First-principles data

At the r2SCAN+U level, monoclinic Zn₂MnO₃ [Cc, no. 9] shows an isochoric heat capacity (50 K) of 25.2 J/(mol K), an isochoric heat capacity (100 K) of 55.2 J/(mol K), an isochoric heat capacity (200 K) of 98.4 J/(mol K), an isochoric heat capacity (298 K) of 120.6 J/(mol K), an isochoric heat capacity (600 K) of 141.0 J/(mol K) and an isochoric heat capacity (1000 K) of 146.4 J/(mol K).
At the r2SCAN meta-GGA level, monoclinic BaMg₃GeN₄ [Cm, no. 8] shows an isochoric heat capacity (50 K) of 23.4 J/(mol K), an isochoric heat capacity (100 K) of 65.7 J/(mol K), an isochoric heat capacity (200 K) of 134.1 J/(mol K), an isochoric heat capacity (298 K) of 171.0 J/(mol K), an isochoric heat capacity (600 K) of 207.9 J/(mol K) and an isochoric heat capacity (1000 K) of 218.7 J/(mol K).
According to r2SCAN+U, K2Fe(SO4)2·2H2O [P-1] has an isochoric heat capacity (50 K) of 66 J/(mol K), an isochoric heat capacity (100 K) of 146 J/(mol K), an isochoric heat capacity (200 K) of 236 J/(mol K), an isochoric heat capacity (298 K) of 291 J/(mol K), an isochoric heat capacity (600 K) of 378 J/(mol K) and an isochoric heat capacity (1000 K) of 418 J/(mol K).
According to r2SCAN meta-GGA, triclinic CuB₂S₄O₁₆ [P1̄, no. 2] has an isochoric heat capacity (50 K) of 58 J/(mol K), an isochoric heat capacity (100 K) of 129 J/(mol K), an isochoric heat capacity (200 K) of 244 J/(mol K), an isochoric heat capacity (298 K) of 329 J/(mol K), an isochoric heat capacity (600 K) of 472 J/(mol K) and an isochoric heat capacity (1000 K) of 529 J/(mol K).
According to r2SCAN meta-GGA, trigonal Mg₂ZnF₆ [P3̄m1, no. 164] has an isochoric heat capacity (50 K) of 21.6 J/(mol K), an isochoric heat capacity (100 K) of 72.9 J/(mol K), an isochoric heat capacity (200 K) of 151.2 J/(mol K), an isochoric heat capacity (298 K) of 184.5 J/(mol K), an isochoric heat capacity (600 K) of 213.3 J/(mol K) and an isochoric heat capacity (1000 K) of 220.5 J/(mol K).
At the r2SCAN meta-GGA level, orthorhombic Y₂Cu₂O₅ [Pna2₁, no. 33] shows an isochoric heat capacity (50 K) of 27.9 J/(mol K), an isochoric heat capacity (100 K) of 77.4 J/(mol K), an isochoric heat capacity (200 K) of 147.6 J/(mol K), an isochoric heat capacity (298 K) of 181.8 J/(mol K), an isochoric heat capacity (600 K) of 212.4 J/(mol K) and an isochoric heat capacity (1000 K) of 219.6 J/(mol K). As measured, Y2Cu2O5 (Pna21) has a heat capacity of 184.3 J/(mol K) (powder, 298.15 K, adiabatic calorimetry).
According to r2SCAN meta-GGA, BaCa2Zr2O7 [Imm2] has an isochoric heat capacity (50 K) of 47 J/(mol K), an isochoric heat capacity (100 K) of 112 J/(mol K), an isochoric heat capacity (200 K) of 202 J/(mol K), an isochoric heat capacity (298 K) of 244 J/(mol K), an isochoric heat capacity (600 K) of 283 J/(mol K) and an isochoric heat capacity (1000 K) of 293 J/(mol K).
According to r2SCAN+rVV10, hexagonal Ho₆RhBi₂ [P6̄2m, no. 189] has an isochoric heat capacity (50 K) of 135.0 J/(mol K), an isochoric heat capacity (100 K) of 194.4 J/(mol K), an isochoric heat capacity (200 K) of 216.0 J/(mol K), an isochoric heat capacity (298 K) of 220.5 J/(mol K), an isochoric heat capacity (600 K) of 223.2 J/(mol K) and an isochoric heat capacity (1000 K) of 224.1 J/(mol K).
According to r2SCAN meta-GGA, cubic Zn₃BeSe₄ [P4̄3m, no. 215] has an isochoric heat capacity (50 K) of 56.0 J/(mol K), an isochoric heat capacity (100 K) of 117.6 J/(mol K), an isochoric heat capacity (200 K) of 166.4 J/(mol K), an isochoric heat capacity (298 K) of 182.4 J/(mol K), an isochoric heat capacity (600 K) of 195.2 J/(mol K) and an isochoric heat capacity (1000 K) of 197.6 J/(mol K).
According to r2SCAN meta-GGA, cubic Ti₄CN₃ [Pm3̄m, no. 221] has an isochoric heat capacity (50 K) of 6.4 J/(mol K), an isochoric heat capacity (100 K) of 40.0 J/(mol K), an isochoric heat capacity (200 K) of 105.6 J/(mol K), an isochoric heat capacity (298 K) of 143.2 J/(mol K), an isochoric heat capacity (600 K) of 182.4 J/(mol K) and an isochoric heat capacity (1000 K) of 192.8 J/(mol K).
According to r2SCAN meta-GGA, rhombohedral Hf₂CN [R3̄m, no. 166] has an isochoric heat capacity (50 K) of 14.8 J/(mol K), an isochoric heat capacity (100 K) of 36.4 J/(mol K), an isochoric heat capacity (200 K) of 62.0 J/(mol K), an isochoric heat capacity (298 K) of 77.2 J/(mol K), an isochoric heat capacity (600 K) of 92.8 J/(mol K) and an isochoric heat capacity (1000 K) of 97.2 J/(mol K).
According to r2SCAN meta-GGA, AgBiMo2O8 [I-4] has an isochoric heat capacity (50 K) of 67 J/(mol K), an isochoric heat capacity (100 K) of 128 J/(mol K), an isochoric heat capacity (200 K) of 197 J/(mol K), an isochoric heat capacity (298 K) of 233 J/(mol K), an isochoric heat capacity (600 K) of 276 J/(mol K) and an isochoric heat capacity (1000 K) of 290 J/(mol K).
According to r2SCAN meta-GGA, Al2GeSe [I-42d] has an isochoric heat capacity (50 K) of 23.6 J/(mol K), an isochoric heat capacity (100 K) of 51.2 J/(mol K), an isochoric heat capacity (200 K) of 79.6 J/(mol K), an isochoric heat capacity (298 K) of 89.6 J/(mol K), an isochoric heat capacity (600 K) of 96.8 J/(mol K) and an isochoric heat capacity (1000 K) of 98.8 J/(mol K).
According to r2SCAN+rVV10, orthorhombic SrMgTe₂ [Pnma, no. 62] has an isochoric heat capacity (50 K) of 48.0 J/(mol K), an isochoric heat capacity (100 K) of 76.0 J/(mol K), an isochoric heat capacity (200 K) of 92.0 J/(mol K), an isochoric heat capacity (298 K) of 96.0 J/(mol K), an isochoric heat capacity (600 K) of 98.8 J/(mol K) and an isochoric heat capacity (1000 K) of 99.6 J/(mol K).
According to r2SCAN+rVV10, rhombohedral Ba₃YScS₆ [R3̄c, no. 167] has an isochoric heat capacity (50 K) of 79 J/(mol K), an isochoric heat capacity (100 K) of 168 J/(mol K), an isochoric heat capacity (200 K) of 236 J/(mol K), an isochoric heat capacity (298 K) of 256 J/(mol K), an isochoric heat capacity (600 K) of 270 J/(mol K) and an isochoric heat capacity (1000 K) of 273 J/(mol K).
At the r2SCAN meta-GGA level, LiInW2O8 [C2/c] shows an isochoric heat capacity (50 K) of 34 J/(mol K), an isochoric heat capacity (100 K) of 90 J/(mol K), an isochoric heat capacity (200 K) of 174 J/(mol K), an isochoric heat capacity (298 K) of 221 J/(mol K), an isochoric heat capacity (600 K) of 272 J/(mol K) and an isochoric heat capacity (1000 K) of 289 J/(mol K).